compound  symmetry  case  method  remark  result  measured
TaNbAl2  Fm-3m  -  PBEsol  -  lowest zone-center optical phonon frequency (negative if imaginary) 108.0 cm⁻¹  -
hexagonal TaW2N3  #187  -  PBEsol  -  lowest zone-center optical phonon frequency (negative if imaginary) 103.0 cm⁻¹; ab-plane electron-phonon resistivity at 300 K 36.73 μΩ-cm; phonon-induced electrical resistivity in the c direction at 300 K 47.20 μΩ-cm; electron-phonon coupling constant λ 1.385; mean free path le of conduction electrons at 300 K 2.233 nm  -
rock-salt ScP  #225  -  r2SCAN  -  atomic volume 18.8 A^3/atom  volume 18.74 Å³/atom (diffraction)
rhombohedral Ba3Er2O6  #167  compare: mixture  PBEsol  4f levels left out  GGA-PBEsol atomic volume 17.10 A^3/atom; PBEsol formation energy -3.111 eV/atom  -
tetragonal CsClO4  #141  -  PBE0  -  magnetization M 0.00 μ_B/atom  -
orthorhombic SnGe  #51  -  LDA  doubtful  density of states within about 0.2 eV of the Fermi energy 0.111 states/eV per atom  -
tetragonal Sr3CaPt2  #115  -  PBEsol  -  bulk resistivity at room temperature 18.6 μΩ-cm  -
BeHgS2  P-4m2  -  LDA  -  lowest zone-center optical phonon frequency (negative if imaginary) 70.88 cm⁻¹  -
Ba2HfS4  I4/mmm  -  r2SCAN+rVV10 with independent particles and HSE06's gap  -  high-frequency dielectric constant ε∞ in the independent-particle approximation 6.11; spread in the absorption edge across light polarizations 0.93 eV; maximum theoretical power conversion efficiency (PCE) of a solar absorber layer 500 nm thick 17.1 %; linear absorption coefficient at a wavelength of 589 nm 1.49 per μm  -
tetragonal K2VO(P2O7)  #100  -  r2SCAN  -  atomic volume 14.3 A^3/atom  volume 14.28 Å³/atom (diffraction)
tetragonal NbOs2Ir (111) surface  #123  -  r2SCAN  -  surface energy σ 2.73 J m-2  -
La2MnCrO6  P21/c  -  r2SCAN  -  calculated density 6.69 g/cc; E_coh per atom 6.23 eV/atom  -
Na2Sb  P-62m  -  r2SCAN  -  minimum plasma energy over polarizations 0.46 eV; solar absorptivity of a planar surface 56 %; localised surface plasmon Q factor (−ε1/ε2) for 555 nm light 0.00; reflectivity R(λ = 555 nm) 49 %; reflectance contrast between polarisations at 555 nm 60 points  -
ilmenite-type LiAsO3  #148  +1.6% biaxial strain in the (0001) plane  PBEsol  -  static dielectric constant κ 11.2  -
orthorhombic S  #55  +2% uniaxial strain along [001], other dimensions held  r2SCAN+rVV10  -  density of states within about 0.2 eV of the Fermi energy 0.483 states/eV per atom; mean Fermi velocity ⟨vF⟩ 7.432 10⁵ m/s  -
LiNbN2  P63/mmc  -  r2SCAN  -  atomic volume 10.6 A^3/atom  -